At the rVV10 level, C4H5NO4Se (space group P-1) shows an a-axis lattice constant of 6.589 angstrom, a lattice constant b of 7.482 angstrom, a c of 7.523 angstrom, a density of 2.213 g/cm^3, a mean nearest-neighbour distance of 1.253 angstrom and a shortest O–X distance (X in the first shell) of 1.248 angstrom.
According to r²SCAN+D3, mercurous chloride (space group I4/mmm, no. 139) has an a-axis lattice constant of 4.447 angstrom and a c of 11.009 angstrom. Experimentally, HgCl (I4/mmm) has a = 4.47, c = 10.91 Å (D3_1 type).
According to r2SCAN meta-GGA, TaPt2S4Te2 (space group C2/m) (+4.5% biaxial strain in the (001) plane) has an a-axis lattice constant of 19.51 angstrom, a lattice constant b of 3.782 angstrom, a c of 6.090 angstrom, a density of 7.084 g/cm^3, a mean nearest-neighbour distance of 2.509 angstrom and a shortest S–X distance (X in the first shell) of 2.413 angstrom.
At the HSE06 hybrid DFT level, Ag4Hg2SiGeSe4Te4 (space group C2) shows an a-axis lattice constant of 8.893 angstrom, a lattice constant b of 11.88 angstrom, a c of 8.864 angstrom, a density of 6.240 g/cm^3, a mean nearest-neighbour distance of 2.534 angstrom and an angle between the a and c axes of the conventional cell of 91.20 degrees.
At the PBE+D3 level, molybdenum antimonide (space group Im-3m, no. 229) shows an a-axis lattice constant of 9.536 angstrom. As measured, it has a = 9.569 Å (cubic Ir3Ge7-type, 300 K, powder X-ray diffraction).
At the r2SCAN meta-GGA level, Ga5Al2Sb7 (space group I-4m2, no. 119) shows an a-axis lattice constant of 4.354 angstrom, a c of 42.95 angstrom, a density of 5.119 g/cm^3 and a mean nearest-neighbour distance of 2.662 angstrom.
According to revPBE+D3, Ti5Ge3 (space group P63/mcm, no. 193) has an a-axis lattice constant of 7.436 angstrom and a c of 5.083 angstrom. When it is measured, a = 7.537, c = 5.223 Å (Mn5Si3 type, X-ray diffraction).
At the r2SCAN meta-GGA level, Mg2Zn2STe3 (space group Pm, no. 6) shows an a-axis lattice constant of 7.016 angstrom, a lattice constant b of 4.312 angstrom and a c of 7.520 angstrom.